DFT results

formula & symmetry & system & theory & calculated energy band gap [eV] & measured \\
\hline
B19 AuCd & - & - & GGA-PBEsol & 0.0 & - \\
WMoNi4Ir2 & P4/mmm & - & r²SCAN & 0.0 & - \\
O3-NaRhO2 & R-3m & - & GGA-PBE & 1.2 & band gap = 1.8 eV (298 K, UV-vis diffuse reflectance) \\
tetragonal Nb2TaRu3 & P4/mmm & - & vdW-DF-cx & 0.0 & - \\
Tl2InI3 & Cmmm & - & HSE & 1.3 & - \\
Cs2PtI6 & Fm-3m & - & HSEsol & 1.2 & optical gap = 1.3 eV (powder, UV-vis-NIR with integrating sphere) \\
hexagonal CeCuGe & P63/mmc & - & GGA-PBE & 0.0 & - \\
cubic C & Fd-3m & 10 GPa & GW (G0W0@PBE) & 5.6 & C (diamond, Fd-3m) at ambient pressure: band gap = 5.48 eV (0 K) \\
rhombohedral Sr2OsIr3 & R-3m & - & r²SCAN & 0.0 & - \\
scrutinyite (PbO2) & - & - & r²SCAN & 0.0 & PbO2 (β, P42/mnm): optical gap = 1.7 eV \\
LuCuS2 & P3m1 & - & r²SCAN & 1.7 & - \\
perovskite SrCeO3 & - & - & HSE & 4.2 & - \\
KHF2 & Pa-3 & - & HSE & 9.2 & - \\
cubic Ca3SbP & Pm-3m & - & r2SCAN+rVV10 & 1.0 & - \\
bromellite (BeO) & - & - & RPBE & 7.3 & band gap = 10.59 eV (ground-state structure, not zinc-blende; at Γ) \\
monoclinic WO3 & P21/c & +1.5% biaxial strain in the (001) plane & GGA-PBE & 1.2 & unstrained WO3 (P21/c): band gap = 2.76 eV \\